Simulation summary

Ta2VW3 [P4/mmm, no. 123]
functional: PBEsol+DMFT
Sommerfeld coefficient: 11.964 mJ/(mol K²)

Ti3Cr2Si2C7 [R3m, no. 160]
functional: PBEsol+DMFT
Sommerfeld coefficient: 27.30 mJ/(mol K²)

Sr5Zn6 [Cmmm]
functional: r2SCAN
formation energy relative to the convex hull: 6 meV atom⁻¹
cohesive energy: 1.83 eV atom⁻¹
total density of states (TDOS) at E_F: 0.84 per eV per atom
bare electronic specific heat coefficient γ: 21.8 mJ/(mol K²)
density ρ: 4.22 g cm⁻³

MgSc3Co2 [P4/mmm, no. 123]
functional: PBEsol+DMFT
Sommerfeld coefficient: 17.856 mJ/(mol K²)

rock-salt niobium monocarbide [Fm-3m, no. 225]
functional: r2SCAN with the coupling to phonons
electronic specific heat coefficient γ calculated with r2SCAN: 3.30 mJ/(mol K²)
experiment: Sommerfeld coefficient = 3 mJ/(mol K²) (from the normal state's heat capacity, on a pressed powder)

Hf4Ru3Co [Pmmm, no. 47]
functional: PBEsol+DMFT
Sommerfeld coefficient: 16.736 mJ/(mol K²)

Pd12Cu6Al [R-3, no. 148]
functional: r2SCAN
formation energy relative to the convex hull: 33 meV atom⁻¹
cohesive energy: 4.20 eV atom⁻¹
total density of states (TDOS) at E_F: 0.63 per eV per atom
bare electronic specific heat coefficient γ: 28.3 mJ/(mol K²)
density ρ: 10.64 g cm⁻³

Ba3Au4Al4 [Cmcm]
functional: r2SCAN
formation energy relative to the convex hull: 8 meV atom⁻¹
cohesive energy: 3.79 eV atom⁻¹
total density of states (TDOS) at E_F: 0.43 per eV per atom
bare electronic specific heat coefficient γ: 11.2 mJ/(mol K²)
density ρ: 7.75 g cm⁻³
E_form (SOC): -0.712 eV atom⁻¹

HfVMo2N2 [Amm2, no. 38]
functional: PBEsol+DMFT
Sommerfeld coefficient: 12.084 mJ/(mol K²)

ZrNb5 [Cmmm, no. 65]
functional: r2SCAN
formation energy relative to the convex hull: 54 meV atom⁻¹
cohesive energy: 6.25 eV atom⁻¹
total density of states (TDOS) at E_F: 1.52 per eV per atom
bare electronic specific heat coefficient γ: 21.48 mJ/(mol K²)
density ρ: 8.21 g cm⁻³

Zr2Ni2Zn [P4/mbm, no. 127]
functional: r2SCAN
formation energy relative to the convex hull: 11 meV atom⁻¹
cohesive energy: 4.87 eV atom⁻¹
total density of states (TDOS) at E_F: 0.77 per eV per atom
bare electronic specific heat coefficient γ: 9.05 mJ/(mol K²)
density ρ: 7.57 g cm⁻³

HfMnSn2 [Pbam, no. 55]
functional: PET-OMat, harmonic, on a structure that the potential relaxed and DFT didn't
upper edge divided by lower edge of the lowest-frequency gap in the phonon spectrum computed with a machine-learning force field (1 without a gap): 1.06
zero-point energy from a machine-learned potential: 24.5 meV atom⁻¹
vibrational entropy at 298 K from a machine-learning potential: 157.6 J/(mol K)